First-principles data

formula  symmetry  system  functional  300 K lattice-scattering resistivity in the basal plane [μΩ-cm]  c-axis resistivity due to electron-phonon scattering at 300 K [μΩ-cm]  dimensionless electron–phonon coupling λel-ph  average distance an electron travels between collisions at 300 K [nm]  experiment
AlB2-type niobium diboride  P6/mmm  at p = 6 GPa  DFT-PBEsol  7.837  7.547  0.653  8.403  NbB2 (C32, hexagonal, P6/mmm) at ambient pressure: resistivity = 12 μΩ cm; NbB2 (P6/mmm) at ambient pressure: resistivity = 32 μΩ cm (300 K), electron–phonon coupling constant = 0.36 (polycrystal, by McMillan's formula, McMillan formula from calorimetric Tc and Debye temperature)
hexagonal close-packed lutecium  -  +1% uniaxial deformation along [0001]  DFT (r2SCAN)  79.20  34.56  0.688  2.165  unstrained Lu (P63/mmc): resistivity = 76.6 μΩ cm (in the basal plane, 295 K, handbook value), resistivity = 34.7 μΩ cm (along c, 295 K, handbook value), electron–phonon coupling constant = 0.31
aluminium (Al)  Fm-3m  +2% uniaxial deformation along [001]  DFT (r2SCAN)  2.173  2.134  0.381  26.76  unstrained Al (Fm-3m): resistivity = 2.7 μΩ cm; unstrained Al (fcc, Fm-3m): resistivity = 2.66 μΩ cm (300 K, eddy current conductivity), electron–phonon coupling constant = 0.42 (proximity tunnelling spectroscopy)
Pt₂Al₃  P-3m1  biaxially strained by +3% in the (0001) plane  DFT-PBEsol  6.535  10.71  0.194  23.88  -
bcc tantalum metal  -  biaxially strained by -1.5% in the (001) plane  DFT (r2SCAN)  13.62  14.49  1.011  3.442  unstrained Ta (Im-3m): resistivity = 13.4 μΩ cm (293 K), resistivity = 12.4 μΩ cm (bulk), electron–phonon coupling constant = 0.69 (empirical, from tunnelling, Tc and specific heat)
NbWMo  I4mm  -  DFT (r2SCAN)  3.615  4.589  0.185  25.20  -
purple gold (AuAl₂)  -  biaxially strained by +2% in the (001) plane  DFT (r2SCAN)  6.298  6.564  0.363  17.73  unstrained AuAl2 (Fm-3m): resistivity = 8 μΩ cm; unstrained AuAl2 (face-centred cubic, Fm-3m): resistivity = 7.9 μΩ cm
Ti₂InC MAX phase  -  at p = 7.5 GPa  DFT-PBEsol  7.572  33.88  0.122  19.85  Ti2InC (P63/mmc) at ambient pressure: resistivity = 20 μΩ cm (300 K), resistivity = 20 μΩ cm (polycrystal, 295 K)